DFT results

| formula | symmetry | case | experiment | functional | result |
|---|---|---|---|---|---|
| InGaN$_{2}$ | P3m1 | +2% biaxial strain in the (10-10) plane, other dimensions held | - | GFN1-xTB (tight binding) | softest optical mode frequency at q = 0 (negative if unstable) 80.93 1/cm |
| TaN | P63/mmc | - | - | PET-OMat-S (machine-learned potential) | softest optical mode frequency at q = 0 (negative if unstable) 118.8 1/cm |
| Zr$_{2}$HfCN$_{2}$ | P$\bar{3}$m1 | - | - | SevenNet-0 (machine-learned potential) | softest optical mode frequency at q = 0 (negative if unstable) 88.61 1/cm |
| Hf2ZrCN2 | P-3m1 | - | - | DFT-r2SCAN | softest optical mode frequency at q = 0 (negative if unstable) 117.0 1/cm |
| Lu | P63/mmc | +2% uniaxial strain along [0001] | - | PET-OMAD-S (machine-learned potential) | softest optical mode frequency at q = 0 (negative if unstable) 63.11 1/cm |
| VTiC | R3m | - | - | PET-MAD-S 1.6 (machine-learned potential) | softest optical mode frequency at q = 0 (negative if unstable) 257.4 1/cm |
| GeSi$_{3}$ | P3m1 | +0.8% biaxial strain in the (0001) plane | Si0.75Ge0.25 (alloy, amorphous): thermal conductivity 0.76 W/(m K) (298 K, sputtered film, out-of-plane) | DFT-PBEsol | softest optical mode frequency at q = 0 (negative if unstable) 79.51 1/cm; direction-averaged lattice contribution to the thermal conductivity at 300 K 58.99 W/(m K); κ$_{L}$ perpendicular to c at 300 K 68.84 W/(m K); Tr(κ$_{L}$)/3 at 300 K with zero isotopic mass variance 66.10 W/(m K) |
| Zr$_{2}$Ag | I4/mmm | -0.75% biaxial strain in the (001) plane | - | PET-OMat-S (machine-learned potential) | softest optical mode frequency at q = 0 (negative if unstable) 110.9 1/cm |
| lithium azide (LiN$_{3}$) | R$\bar{3}$m | - | - | SevenNet-l3i5+D3(BJ) (machine-learned potential) | softest optical mode frequency at q = 0 (negative if unstable) 130.3 1/cm |
| fluorite-type strontium fluoride | - | - | thermal conductivity 8.3 W/(m K) (cubic, single crystal, 300 K) | DFT-PBEsol | softest optical mode frequency at q = 0 (negative if unstable) 216.5 1/cm; direction-averaged lattice contribution to the thermal conductivity at 300 K 8.571 W/(m K); Tr(κ$_{L}$)/3 at 300 K with zero isotopic mass variance 8.583 W/(m K) |
| Ru2GeSi | P4/mmm | - | - | DFT-PBEsol | softest optical mode frequency at q = 0 (negative if unstable) 118.5 1/cm; phonon resistivity ρ$_{ph}$ perpendicular to c at T = 300 K 4.580 micro-ohm cm; phonon-limited resistivity along the c axis at 300 K 5.923 micro-ohm cm; EPC constant λ 0.164; electronic mean free path at T = 300 K 33.79 nm |
| CaF2-type platinum dialuminide | - | at 3 GPa | - | DFT-r2SCAN | softest optical mode frequency at q = 0 (negative if unstable) 248.6 1/cm; EPC constant λ 0.426; electronic mean free path at T = 300 K 13.51 nm |
| wurtzite boron phosphide | - | - | BP (F-43m): thermal conductivity 490 W/(m K) (295 K, time-domain thermoreflectance); BP (zincblende, F-43m): thermal conductivity 4.6 W/(cm K) | PET-OMat-S+D3(BJ) (machine-learned potential) | softest optical mode frequency at q = 0 (negative if unstable) 210.9 1/cm; direction-averaged lattice contribution to the thermal conductivity at 300 K 420.5 W/(m K); κ$_{L}$ perpendicular to c at 300 K 443.6 W/(m K); c-axis lattice thermal conductivity at 300 K 374.4 W/(m K); Tr(κ$_{L}$)/3 at 300 K with zero isotopic mass variance 462.0 W/(m K) |
| AgGa | P$\bar{6}$m2 | - | - | DFT-r2SCAN | softest optical mode frequency at q = 0 (negative if unstable) 78.47 1/cm; phonon resistivity ρ$_{ph}$ perpendicular to c at T = 300 K 12.60 micro-ohm cm; phonon-limited resistivity along the c axis at 300 K 11.69 micro-ohm cm; EPC constant λ 0.683; electronic mean free path at T = 300 K 9.227 nm |
| HfZrCN | P4/mmm | - | - | DFT-r2SCAN | softest optical mode frequency at q = 0 (negative if unstable) 184.6 1/cm |
| HfNbSi$_{2}$ | R$\bar{3}$m | - | - | DFT-r2SCAN | softest optical mode frequency at q = 0 (negative if unstable) 136.7 1/cm |
| NiCuSn | P3m1 | - | - | PET-OMat-S (machine-learned potential) | softest optical mode frequency at q = 0 (negative if unstable) 88.40 1/cm |
| RhCuTi$_{2}$ | P4/mmm | - | - | DFT-PBEsol | softest optical mode frequency at q = 0 (negative if unstable) 98.24 1/cm |
| Al$_{4}$SbAs$_{3}$ | I$\bar{4}$2m | - | - | PET-OMAD-S (machine-learned potential) | softest optical mode frequency at q = 0 (negative if unstable) 81.56 1/cm; direction-averaged lattice contribution to the thermal conductivity at 300 K 36.09 W/(m K); κ$_{L}$ perpendicular to c at 300 K 37.09 W/(m K); c-axis lattice thermal conductivity at 300 K 34.09 W/(m K); Tr(κ$_{L}$)/3 at 300 K with zero isotopic mass variance 36.48 W/(m K) |
| LiScS$_{2}$ | R$\bar{3}$m | at 4 GPa | - | DFT-PBEsol | softest optical mode frequency at q = 0 (negative if unstable) 224.2 1/cm; direction-averaged lattice contribution to the thermal conductivity at 300 K 8.759 W/(m K); κ$_{L}$ perpendicular to c at 300 K 10.92 W/(m K); c-axis lattice thermal conductivity at 300 K 4.445 W/(m K); Tr(κ$_{L}$)/3 at 300 K with zero isotopic mass variance 8.887 W/(m K) |
| B3 aluminum phosphide | - | +1.6% biaxial strain in the (110) plane | - | GFN1-xTB (tight binding) | softest optical mode frequency at q = 0 (negative if unstable) 346.9 1/cm |
| B2 IrAl | Pm$\bar{3}$m | -1% biaxial strain in the (001) plane | - | DFT-PBEsol | softest optical mode frequency at q = 0 (negative if unstable) 294.3 1/cm |
| L12 YIn$_{3}$ | - | - | - | DFT-r2SCAN | softest optical mode frequency at q = 0 (negative if unstable) 91.44 1/cm; EPC constant λ 0.497; electronic mean free path at T = 300 K 9.418 nm |
| purple plague (AuAl2) | Fm-3m | +1.6% biaxial strain in the (110) plane | - | PET-OMat-S (machine-learned potential) | softest optical mode frequency at q = 0 (negative if unstable) 197.7 1/cm |
| IrBiS | Pmn2$_{1}$ | - | - | PET-MAD-S 1.6 (machine-learned potential) | softest optical mode frequency at q = 0 (negative if unstable) 83.59 1/cm |
| ZrTi2NbN4 | P4mm | - | - | DFT-PBEsol | softest optical mode frequency at q = 0 (negative if unstable) 148.4 1/cm |
| rock-salt HfC | Fm-3m | +4.5% shear strain between [001] and [110] | - | DFT-PBE | softest optical mode frequency at q = 0 (negative if unstable) 406.3 1/cm |
| HfZrTa$_{2}$O$_{8}$ | Pm | - | - | SevenNet-0 (machine-learned potential) | softest optical mode frequency at q = 0 (negative if unstable) 61.54 1/cm |
| BAl$_{2}$AsSb$_{2}$ | I$\bar{4}$m2 | - | - | PET-OMAD-S+D3(BJ) (machine-learned potential) | softest optical mode frequency at q = 0 (negative if unstable) 69.03 1/cm |
| Zn$_{2}$SeTe | P$\bar{4}$m2 | at 6 GPa | - | DFT-PBEsol | softest optical mode frequency at q = 0 (negative if unstable) 50.62 1/cm; direction-averaged lattice contribution to the thermal conductivity at 300 K 10.75 W/(m K); κ$_{L}$ perpendicular to c at 300 K 11.11 W/(m K); c-axis lattice thermal conductivity at 300 K 10.02 W/(m K); Tr(κ$_{L}$)/3 at 300 K with zero isotopic mass variance 11.18 W/(m K) |
| BN | F-43m | -4.5% biaxial strain in the (001) plane | - | GFN1-xTB (tight binding) | softest optical mode frequency at q = 0 (negative if unstable) 1065 1/cm |
| hexagonal lanthanum oxide | - | +2.4% biaxial strain in the (0001) plane | - | DFT-PBEsol | softest optical mode frequency at q = 0 (negative if unstable) 103.8 1/cm |